DFT results

Calculations on VFe4Zn (F-43m) with r²SCAN yield a volume per atom of 13 Å³ per atom.
With r²SCAN, we obtain for Co2PdP (Cmcm) a volume per atom of 12 Å³ per atom.
As measured, UCu2Si2 (I4/mmm) has a volume of 15.75 Å³/atom (diffraction). Calculations on UCu2Si2 (I4/mmm) with HSEsol yield a volume per atom of 16 Å³ per atom.
Calculations on Cs5RbI6 (C2/m) with r²SCAN+rVV10 yield a volume per atom of 55 Å³ per atom.
As measured, ScPt3 (Pm-3m) has a volume of 15.50 Å³/atom (diffraction). Calculations on L12 ScPt3 (Pm-3m) with HSEsol yield a volume per atom of 15 Å³ per atom.
Calculations on Rb3Bi2As (C2/c) with r²SCAN+rVV10 yield a volume per atom of 41 Å³ per atom.
Calculations on CaMgPdGe2 (I-4m2) with r²SCAN yield a volume per atom of 20 Å³ per atom.
With r²SCAN, we obtain for CuAlGeSe4 (I-4) a volume per atom of 23 Å³ per atom.
Calculations on YIn4 (P21/m) with PBEsol yield a volume per atom of 24 Å³ per atom.
With OFR2, we obtain for Hf2CSb (P6_3/mmc) a volume per atom of 17 Å³ per atom.
With r²SCAN, we obtain for Y3CoSi3I (R3m) a volume per atom of 22 Å³ per atom.
With PBEsol, we obtain for AlCrRh4Ga2 (P4/mmm) a volume per atom of 13 Å³ per atom.